[r2SCAN] FePt3 (Pmmn): E_hull = 64 meV/atom, atomization energy per atom = 5.66 eV per atom, electronic DOS g(EF) = 0.65 per eV per atom, unenhanced Sommerfeld coefficient γ = 6.12 mJ/(mol K²), ρ = 18.09 g/cm3, formation energy E_f calculated with spin–orbit coupling (SOC) = -0.218 eV per atom [lab value: FePt3 (Pm-3m): formation enthalpy -82.78 kJ/mol (high-temperature direct synthesis calorimetry); FePt3 (isoferroplatinum, Pm-3m): density 18.41 g/cm³ (calculated from X-ray cell)]
[r²SCAN+rVV10] NbOBr₃ (P4̄2₁m): S_vib(50 K) = 32.5 J/(mol K), S_vib(100 K) = 76.0 J/(mol K), S_vib(200 K) = 139.5 J/(mol K), S_vib(298 K) = 183.0 J/(mol K), S_vib(600 K) = 265.0 J/(mol K), S_vib(1000 K) = 327.5 J/(mol K)
[r2SCAN] BaAu₃Al (Immm): E_hull = 61 meV/atom, atomization energy per atom = 3.83 eV per atom, electronic DOS g(EF) = 0.37 per eV per atom, unenhanced Sommerfeld coefficient γ = 4.40 mJ/(mol K²), ρ = 10.2 g/cm3, formation energy E_f calculated with spin–orbit coupling (SOC) = -0.647 eV per atom
[r2SCAN] Eu₂SiN₃ (Cmce): E_hull = 0.0 meV/atom, atomization energy per atom = 5.33 eV per atom, electronic DOS g(EF) = 0.93 per eV per atom, unenhanced Sommerfeld coefficient γ = 13.14 mJ/(mol K²), ρ = 7.42 g/cm3
[PBEsol+DMFT] TaRhCu₂ (I4/mmm): γ = 7.292 mJ/(mol K²)
[PBEsol+DMFT] Ta4WC5, (100) film, about 14 Å thick ({211} on the underlying cubic axes), with V for the outermost Ta: γ = 17.91 mJ/(mol K²)
[r²SCAN, harmonic, at constant volume] Hf₂CBi (P6₃/mmc): harmonic heat capacity CV at 298 K (r2SCAN) = 87.6 J/(mol K)
[r2SCAN] Y₅Al₄ (P2₁/c): E_hull = 44 meV/atom, atomization energy per atom = 4.28 eV per atom, electronic DOS g(EF) = 0.76 per eV per atom, unenhanced Sommerfeld coefficient γ = 16.11 mJ/(mol K²), ρ = 3.84 g/cm3
[harmonic phonons in HSE06 (as a correction to r²SCAN's, with PBEsol+U's Born charges)] VO (Pmmn), element: V: upper-to-lower edge frequency ratio of the lowest phonon band gap (HSE06, 1 if no gap) = 1.17, vibrational zero-point energy (ZPE) with the HSE06 hybrid functional = 65.1 meV/atom, vibrational entropy at 298 K (HSE06) = 33.8 J/(mol K), heat capacity at 298 K in the harmonic approximation (HSE06) = 39.0 J/(mol K), V phonon band center from HSE06 = 260 cm^-1, HSE06 mean force constant of V = 227 N/m [lab value: VO (Fm-3m): standard entropy 39 J/(mol K) (298 K), heat capacity 45.4 J/(mol K) (298 K)]
[r2SCAN] Ba2AuIn4Ge3 (P-4m2): E_hull = 73 meV/atom, atomization energy per atom = 3.32 eV per atom, electronic DOS g(EF) = 0.33 per eV per atom, unenhanced Sommerfeld coefficient γ = 7.8 mJ/(mol K²), ρ = 7.08 g/cm3, formation energy E_f calculated with spin–orbit coupling (SOC) = -0.454 eV per atom
[PBEsol+DMFT] Al2Ni (I41/amd): γ = 2.577 mJ/(mol K²)
[r²SCAN+rVV10] Cs₆TcP₄ (P6₃mc): E_hull = 0.0 meV/atom, atomization energy per atom = 2.83 eV per atom, electronic DOS g(EF) = 0.41 per eV per atom, unenhanced Sommerfeld coefficient γ = 10.7 mJ/(mol K²), ρ = 3.99 g/cm3